{"formula": "Mg3TeO6", "sg": "R3", "xc": "r2SCAN", "single-axis rms displacement u_rms (Mg, 0 K) [Å]": 0.049, "single-axis rms displacement u_rms (Te, 0 K) [Å]": 0.027, "single-axis rms displacement u_rms (O, 0 K) [Å]": 0.052}
{"formula": "Au6In5", "sg": "Cmmm", "xc": "r2SCAN", "g(EF) [per eV per atom]": 0.34}
{"formula": "Li4NbO4", "sg": "I4/m", "xc": "r2SCAN", "V/N [Å^3/atom]": 10.6}
{"formula": "Fe9Co7", "sg": "Pm-3m", "xc": "r2SCAN", "charge-current spin polarization Pj (majority spin positive) [%]": 89, "ħω_p (minimum over directions) [eV]": 6.38, "largest plasma energy ħω_p along any direction [eV]": 6.38, "ρ0λ [10⁻¹⁶ Ω m²]": 12.7, "resistivity times electron mean free path along the axis where the product is smallest [10⁻¹⁶ Ω m²]": 12.7, "resistivity scaling figure of merit ρ0 × λ (worst axis) [10⁻¹⁶ Ω m²]": 12.7}
{"formula": "VInSbF6", "sg": "P3", "case": "-1% biaxial strain in the (0001) plane", "xc": "LDA+U", "maximum atom-resolved spin moment [Bohr magnetons]": 2.614}
{"formula": "ordered Mg0.5Zn0.5S", "sg": "I-42d", "xc": "HSE06", "remark": "without LO-TO splitting", "highest Γ-point phonon frequency [cm-1]": 352}
{"formula": "AgGe2P3", "sg": "Imm2", "xc": "r²SCAN+rVV10", "formation energy from the elements [eV per atom]": 0.00}
{"formula": "AgAl(SeO4)2", "sg": "C2/m", "xc": "r2SCAN", "C44 [GPa]": 27.3, "C55 [GPa]": 19.2, "C66 [GPa]": 44.5, "C15 [GPa]": 16.5, "C25 [GPa]": 14.3, "C35 [GPa]": 18.3}
{"formula": "CaMg2NAs", "sg": "P4/mmm", "xc": "SCAN+rVV10", "orientationally averaged effective hole mass (harmonic average) [m0]": 0.158}
{"formula": "Cd3HgS2Se2", "sg": "R3m", "case": "+3% biaxial strain in the (10-10) plane, other dimensions held", "xc": "PBEsol", "wavenumber of the lowest-lying optical phonon at the Brillouin zone centre (negative if imaginary) [cm-1]": 25.87}
{"formula": "melt-quenched amorphous Zr0.76Ta0.24Ox", "xc": "r²SCAN+rVV10", "remark": "a learned potential made the glass", "clamped-ion relative permittivity": 4.65, "ε(0)": 21.9}
{"formula": "HoCu2Ge2", "sg": "I4/mmm", "xc": "r2SCAN", "average partial charge on holmium by Bader partitioning [e]": 1.63, "average partial charge on copper by Bader partitioning [e]": -0.15, "average partial charge on germanium by Bader partitioning [e]": -0.67}
{"formula": "β-Y2Si2O7", "sg": "C2/m", "case": "Y vacancy (Va_Y) diffusion, ion charge: 3, path: the easiest that leads in all three directions", "xc": "r²SCAN on a learned potential's paths", "3D migration barrier [eV]": 3.06}
{"formula": "NiB2O4", "sg": "C2/c", "case": "spins up-up-down-down", "xc": "WC", "magnetic moment [μB/atom]": 0.00}
{"formula": "Rb2Nb3Cl9", "sg": "C2/m", "xc": "r²SCAN+rVV10", "average partial charge on rubidium by Bader partitioning [e]": 0.87, "average partial charge on niobium by Bader partitioning [e]": 1.39, "average partial charge on chlorine by Bader partitioning [e]": -0.66}
{"formula": "tetragonal zirconia-type ZrO2(101)–Pb(111) interface", "xc": "r²SCAN+rVV10", "remark": "this method failed a lab check: a work of adhesion's change between two substrates", "work of separation [J/m²]": 0.43, "min(W_sep, 2γ_metal) [J/m²]": 0.43, "Young contact angle θY [°]": 94}
{"formula": "Sc5AsTe4", "sg": "Immm", "xc": "PBEsol", "N(E) within ~0.2 eV of EF [states/eV per atom]": 0.680, "VRH shear modulus G [GPa]": 33.57, "VRH-averaged elastic modulus E [GPa]": 87.37, "Poisson's ratio (Voigt–Reuss–Hill average)": 0.301, "longitudinal sound velocity vl (polycrystalline) [km s⁻¹]": 4.541, "speed of sound (shear waves, polycrystal) [km s⁻¹]": 2.422}
{"formula": "Rb2NaLuI6", "sg": "Fm-3m", "xc": "r²SCAN + SOC", "spin splitting ΔEVB [meV]": 0.00, "valence-band spin-splitting coefficient α [eV Å]": 0.00, "magnitude of the conduction-band spin splitting [meV]": 0.00, "linear spin-splitting coefficient of the conduction band [eV Å]": 0.00}
{"formula": "Ba5SrO6", "sg": "C2/m", "case": "electrons as charge carriers", "xc": "r²SCAN + SOC", "(S²σ/τ)_max at room temperature [×10¹⁰ W/(m K² s)]": 11, "(S²σ/τ)_max at T = 600 K [×10¹⁰ W/(m K² s)]": 29, "(S²σ/τ)_max at T = 900 K [×10¹⁰ W/(m K² s)]": 49}
{"formula": "YTa4C4", "sg": "I4/m", "xc": "r2SCAN", "lightness in the CIE L*a*b* color space": 77, "CIELAB a* (+ red, − green)": 0.00, "CIE 1976 b* coordinate": 0.00, "C*": 0.00}
{"formula": "HfZr2NiAu2Al3", "sg": "Amm2", "xc": "r2SCAN", "bulk modulus B [GPa]": 149}
{"formula": "Ti2MnRu", "sg": "Fm-3m", "xc": "r2SCAN", "V/N [Å^3/atom]": 14.0}
{"formula": "Cs2NaPbF6", "sg": "Fm-3m", "xc": "r2SCAN", "V/N [Å^3/atom]": 18.9}
{"formula": "Sr4Hf3TiO11", "sg": "Pm", "xc": "PBEsol+DMFT", "largest paramagnetic-state d-shell local moment at long times [Bohr magnetons]": 0.310, "maximum equal-time d-shell moment [Bohr magnetons]": 1.267, "quasiparticle mass renormalization": 1.304}
{"formula": "Pd2NbGa", "sg": "P4/mmm", "xc": "r2SCAN", "lightness in the CIE L*a*b* color space": 77, "CIELAB a* (+ red, − green)": 5, "CIE 1976 b* coordinate": 8, "C*": 9}
{"formula": "Y3MgPd4", "sg": "P4/mmm", "xc": "r2SCAN", "average partial charge on yttrium by Bader partitioning [e]": 1.65, "average partial charge on magnesium by Bader partitioning [e]": 1.53, "average partial charge on palladium by Bader partitioning [e]": -1.62}
{"formula": "MgVCu4Al2", "sg": "P4/mmm", "xc": "r2SCAN", "V quadrupolar coupling magnitude [MHz]": 1.07, "highest-frequency V NQR line [MHz]": 0.220, "EFG Vzz (Cu) [×10²¹ V/m²]": -1.70, "EFG asymmetry (Cu)": 0.26, "Cu quadrupolar coupling magnitude [MHz]": 9.03, "highest-frequency Cu NQR line [MHz]": 4.56}
{"formula": "Rb6Au2O", "sg": "P21/c", "xc": "r2SCAN", "net magnetization [T]": 0.011, "spin polarization of the density of states at the Fermi level [%]": -12}
{"formula": "γ-CuI", "xc": "HSE06+D3", "V/N [Å^3/atom]": 26.5, "experimental value": "volume = 29.08 Å³/atom (diffraction)"}
{"formula": "In2NbCl4F2", "sg": "C2/m", "xc": "HSE06", "largest sphere-integrated Nb moment magnitude [Bohr magnetons]": 0.41}
{"formula": "Sc2YAlN4", "sg": "P4mm", "xc": "PET-OMat-S (machine-learned potential)", "remark": "without LO-TO splitting", "highest Γ-point phonon frequency [cm-1]": 743}
{"formula": "C8H6BrN", "sg": "P-1", "xc": "r²SCAN+rVV10", "C–H nearest-neighbor distance [Å]": 1.08, "C–N nearest-neighbor distance [Å]": 1.16, "smallest carbon–carbon separation d_min [Å]": 1.38, "C–Br nearest-neighbor distance [Å]": 1.89}